GaPt6Nb (space group No. 123) / r2SCAN meta-GGA (remark: metallic, and in good metals electrons carry most of the heat) / ratio of bulk modulus to shear modulus: 2.78 / P-wave velocity VP: 4.52 km s⁻¹ / S-wave velocity VS: 2.23 km s⁻¹ / mean sound velocity vm: 2.50 km s⁻¹ / TD: 299 K / κ_min: 0.81 W/(m·K)
Au3MgSr3 (space group No. 12) / r2SCAN meta-GGA (remark: metallic, and in good metals electrons carry most of the heat) / ratio of bulk modulus to shear modulus: 2.35 / P-wave velocity VP: 2.94 km s⁻¹ / S-wave velocity VS: 1.53 km s⁻¹ / mean sound velocity vm: 1.71 km s⁻¹ / TD: 167 K / κ_min: 0.36 W/(m·K)
Mg2GeO4 (space group No. 70) / r2SCAN meta-GGA / ratio of bulk modulus to shear modulus: 2.16 / P-wave velocity VP: 7.04 km s⁻¹ / S-wave velocity VS: 3.76 km s⁻¹ / mean sound velocity vm: 4.20 km s⁻¹ / TD: 561 K / κ_min: 1.6 W/(m·K) [lab value: Mg2GeO4 (Pnma): longitudinal speed of sound = 7.4 km/s (polycrystal, 98.3% dense, 293 K, ultrasonic), transverse speed of sound = 4.22 km/s (polycrystal, 98.3% dense, 293 K, ultrasonic)]
MnAsS4 (space group No. 12) / r2SCAN+rVV10 (remark: metallic, and in good metals electrons carry most of the heat) / ratio of bulk modulus to shear modulus: 1.54 / P-wave velocity VP: 4.54 km s⁻¹ / S-wave velocity VS: 2.68 km s⁻¹ / mean sound velocity vm: 2.97 km s⁻¹ / TD: 330 K / κ_min: 0.77 W/(m·K)